Computed values

Calculations on thallium chloride in #221 with LAK yield a bulk modulus of 28 GPa. When it is measured, the bulk modulus is 23.6 GPa.

With r2SCAN, we obtain for O6PdSe2 in #14 (at 300 K) a lattice thermal conductivity of 12 W/(m K), an isotopically pure lattice thermal conductivity of 12 W/(m K), a lattice thermal conductivity in 100 nm grains of 6.7 W/(m K), a lattice thermal diffusivity of 5.8 mm²/s, an isochoric heat capacity of 2.10 MJ/(m³ K) and a heat capacity weighted anharmonic linewidth percent of frequency of 1.1.

With r2SCAN+rVV10, we obtain for Se2Cl2 in P21/c an electron effective mass of 1.50 electron masses.

With derived from HSE06, and from the study of self-trapping (r2SCAN, with the carrier's self-interaction removed), with any spin-orbit correction, we obtain for InAlBr4 in Pnna a calculated band gap, with any spin-orbit shift, less the depth of the self-trapped hole's level of 2.38 eV.

Calculations on Rb3LaF6 in P21/c with PBE0 yield a calculated band gap of 8.76 eV.

With r2SCAN+rVV10, we obtain for rhombohedral Al2O3(11-23) grown on α-CdP2(100) a work of separation of 0.744 J/m², a shortest distance across of 2.23 Å and an interface dipole of 0.127 eV.

With r2SCAN shifted to the HSE06 gap, we obtain for CuF8LiNa4 in #65 a refractive index at long wavelengths of 1.40, an electronic permittivity of 1.97, a refractive index at 589 nm of 1.42, a birefringence at long wavelengths of 0.023, a birefringence at 589 nm of 0.028 and a Abbe number of 29.

Calculations on AgF6LiRh in #163 with r2SCAN yield a mean spins with what they induce (Ag) of 0.45 μB and a mean spins with what they induce (Rh) of 0.55 μB.

With SevenNet-l3i5 (machine-learned potential), we obtain for L12 Fe3Ge (-0.8% biaxial strain in the (001) plane) an energy relative to the unstrained cell of 0.618 meV/atom and a mean in-plane stress, positive in tension of -1.036 GPa.

With r2SCAN, we obtain for La2O5Se2Ta2 in #139 a net spin moment (with spin-orbit coupling) of 0.00 μB per formula unit.

With PBEsol, we obtain for AgMgPdY in #160 (on the lattice of MgLaPdAg) a phonon-limited resistivity at 300 K of 17.6 μΩ cm.

Calculations on C4Nb6TaW in #156 (at 2 GPa) with HSE06 yield a volume of 13.6 Å³ per atom.

Calculations on the 119Sn Mössbauer spectrum of Zr3SnO in Cmcm with r2SCAN yield an isomer shift against CaSnO3 or SnO2 (Sn) of 1.68 mm/s, a quadrupole splitting (Sn) of 0.63 mm/s, a field gradient Vzz (Sn) of -6.82 ×10²¹ V/m² and a field gradient's asymmetry (Sn) of 0.87.

Calculations on LaPuS4Y2 in #10 with r2SCAN yield an electrons per atom (filled shells, La 5d) of 2.2, an electrons per atom (filled shells, La 4f) of 0.2, a band centre from the Fermi level (filled shells, La 4f) of -2.56 eV, an electrons per atom (filled shells, Y 4d) of 2.0, an electrons per atom (filled shells, Pu 6d) of 2.1 and an electrons per atom (filled shells, Pu 5f) of 5.6.

Calculations on Ca3Fe2O12W2 in #160 with r2SCAN+U yield a nearest neighbours (W–O) of 1.84 Å, a nearest neighbours (Fe–O) of 1.91 Å and a nearest neighbours (Ca–O) of 2.45 Å.

With r2SCAN, we obtain for CaHfO6Y2 in #146 (remark: signs depend on the cell's orientation) a piezoelectric stress coefficient (e11) of -0.13 C/m², a piezoelectric stress coefficient (e14) of 0.07 C/m², a piezoelectric stress coefficient (e15) of -0.19 C/m², a piezoelectric stress coefficient (e22) of -0.01 C/m², a piezoelectric stress coefficient (e31) of -0.30 C/m² and a piezoelectric stress coefficient (e33) of -0.71 C/m².

With r2SCAN, we obtain for Ce3LiPu3S8 in #166 a volume of 24.5 Å³ per atom.

With HSE06, we obtain for Heusler Co2FeGa a formation energy of -0.25 eV per atom. In the lab, it shows a formation enthalpy of -103.2 kJ/mol (powder, 298 K, high-temperature direct synthesis calorimetry).

Calculations on Ca2CuZn7 in #115 with r2SCAN yield an interband ε2 (0.5 eV) of 78, an interband ε2 (0.75 eV) of 43, an interband ε2 (1 eV) of 22, an interband ε2 (1.25 eV) of 16, an interband ε2 (1.5 eV) of 18 and an interband ε2 (2 eV) of 7.9.

With r2SCAN+U, we obtain for MnO4V in #74 a rms displacement along one axis at 0 K (Mn) of 0.039 Å, a rms displacement along one axis at 0 K (V) of 0.037 Å and a rms displacement along one axis at 0 K (O) of 0.055 Å.

With r2SCAN+rVV10, we obtain for Fm-3m Co2FeAl(111) on P42/mnm MgSb2O6(001) a shortest distance across of 1.81 Å and an interface dipole of -0.961 eV.

Calculations on InMg2NbRh4 in #123 with r2SCAN yield a states at the Fermi level per eV per atom of its element (Nb 4d) of 0.51, a states at the Fermi level per eV per atom of its element (Rh 4d) of 0.25, a states at the Fermi level per eV per atom of its element (In 5s) of 0.018 and a states at the Fermi level per eV per atom of its element (In 5p) of 0.18.

With r2SCAN, we obtain for CsCuLaO3 in #12 a hole mass (along b) of 0.29 m_e and a hole mass (at 3° from the normal to the bc plane) of 11 m_e.

Calculations on ScAgGa4 in Immm with r2SCAN yield an electrons per atom (filled shells, Ga 4p) of 2.2 and a band centre from the Fermi level (filled shells, Ga 4p) of -3.67 eV.

With r2SCAN+rVV10, we obtain for Co3Mn in #221 a density of states within about 0.2 eV of the Fermi level of 0.760 states/eV per atom, a mean Fermi velocity of 3.191 10⁵ m/s, a spin polarisation near the Fermi level of -59.08 % and a largest spin moment on one atom of 3.521 μB. When Co0.75Mn0.25 (alloy, Fm-3m) is measured, the ordered moment is 0.6 μB (for Co, average moment).

Calculations on double perovskite Ba2LiO6Re (at 300 K) with r2SCAN yield a lattice thermal conductivity of 2.8 W/(m K), an isotopically pure lattice thermal conductivity of 2.8 W/(m K), a lattice thermal conductivity in 100 nm grains of 2.4 W/(m K), a lattice thermal diffusivity of 1.1 mm²/s, an isochoric heat capacity of 2.47 MJ/(m³ K) and a heat capacity weighted anharmonic linewidth percent of frequency of 4.2.

With r2SCAN+rVV10, we obtain for Cl2F2RbSb in #13 an energy above hull of 26 meV/atom, a cohesive energy of 3.48 eV/atom, a density of 3.63 g/cm³ and a formation energy with spin-orbit coupling of -2.137 eV/atom.

Calculations on Al on Ge's site in MgGeTeO6 in P-31c with r2SCAN with HSE06 band edges (remark: further charges may be stable) yield a zero phonon line (electron capture at charge 0) of 3.05 eV, a relaxation energy (electron capture at charge 0) of 1.28 eV, a mean phonon energy (electron capture at charge 0) of 65 meV, a lower bound on the Huang Rhys factor (electron capture at charge 0) of 19.6, a classical barrier to nonradiative capture (electron capture at charge 0) of 0.61 eV and an emission peak if radiative (electron capture at charge 0) of 1.77 eV.

With r2SCAN with HSE06 band edges, we obtain for the TiAl/CdS(10-10) interface (remark: this method failed a lab check: a barrier's change between two contacts on one III–V crystal; this method failed a lab check: a barrier's change between two nitrides or other such compounds on Si or Ge) an electron barrier of 0.05 eV and a hole barrier of 2.11 eV.

With r2SCAN-L, we obtain for orthorhombic dimolybdenum carbide a lattice constant a of 4.740 Å, a lattice constant b of 6.071 Å and a lattice constant c of 5.222 Å. In experiments on it, a = 4.731 Å (powder XRD, on the paper's own axes).

Calculations on Na2C2O4N8·3H2O in #5 with HSE06 yield a calculated band gap of 2.91 eV.

With HSE06, we obtain for the neutral S vacancy (VS) in BiOS in #139 (30-atom cell) a calculated widest gap near the Fermi level of 1.350 eV and a calculated gap between filled and empty levels of 1.350 eV.